Sr2AgSb2 (C2/m, #12)
functional: r2SCAN+rVV10
ΔH_f: -0.90 eV/atom

Sc3CuC4 (Immm, #71)
functional: r2SCAN meta-GGA
ΔH_f: -0.44 eV/atom

Cr2SiO4 (Fddd, #70)
functional: r2SCAN+rVV10
ΔH_f: -2.38 eV/atom

Cs2Pt (P-3m1, #164)
functional: HSE06+D3
ΔH_f: 0.10 eV/atom

Sc2Rh4Ni2BC (P4/mmm, #123), 2 + 2 superlattice
functional: DFT (PBEsol)
ΔH_f: -0.58 eV/atom

YSc6Mg (P-6m2, #187)
functional: r2SCAN meta-GGA
ΔH_f: 0.06 eV/atom

BaPbO3 (R-3, #148)
functional: SevenNet-0 (machine-learned potential)
ΔH_f: -1.73 eV/atom

Zr6TaIn5 (Cmmm, #65)
functional: r2SCAN meta-GGA
ΔH_f: -0.33 eV/atom

Ca3NTe (Pm-3m, #221)
functional: r2SCAN meta-GGA
ΔH_f: -1.20 eV/atom

SrLaAl4 (F-43m, #216)
functional: r2SCAN meta-GGA
ΔH_f: -0.40 eV/atom

C4H6FO6Tb (C2/m)
functional: r2SCAN+rVV10
ΔH_f: -1.39 eV/atom

SnPb4S5 (R-3m, #166)
functional: r2SCAN meta-GGA
ΔH_f: -0.62 eV/atom

Cu3InO3 (P-1)
functional: r2SCAN meta-GGA
ΔH_f: -0.90 eV/atom

cubic perovskite SrTaO3 (Pm-3m)
functional: r2SCAN+rVV10
ΔH_f: -3.18 eV/atom

KGaGeAs2 (R3m)
functional: r2SCAN+rVV10
ΔH_f: -0.43 eV/atom

BaLaZn2Sn2 (P-3m1)
functional: r2SCAN meta-GGA
ΔH_f: -0.69 eV/atom

K2MgPbTe4 (I-42m, #121)
functional: DFT (PBEsol)
ΔH_f: -0.65 eV/atom

Tl2RaGeTe4 (P-421c)
functional: r2SCAN meta-GGA
ΔH_f: -0.70 eV/atom

B2 ScIr
functional: r2SCAN meta-GGA
ΔH_f: -1.12 eV/atom
observed: formation enthalpy = -180 kJ/mol (by direct synthesis calorimetry)

KBiSeTe (R3m, #160)
functional: r2SCAN meta-GGA
ΔH_f: -0.82 eV/atom

In4AsP2Te (Cmmm, #65)
functional: MACE-MPA-0 (machine-learned potential)
ΔH_f: -0.05 eV/atom

YSc2GaN4 (Cmmm, #65)
functional: rSCAN
remark: doubtful: it includes the strain energy of another functional's geometry
ΔH_f: -1.58 eV/atom

Sr3InPO3 (P63/mmc, #194)
functional: BLYP+D3(BJ)
remark: doubtful: it includes the strain energy of another functional's geometry
ΔH_f: -1.90 eV/atom

Ti2Mn3Ge (R-3m, #166)
functional: r2SCAN meta-GGA
ΔH_f: -0.27 eV/atom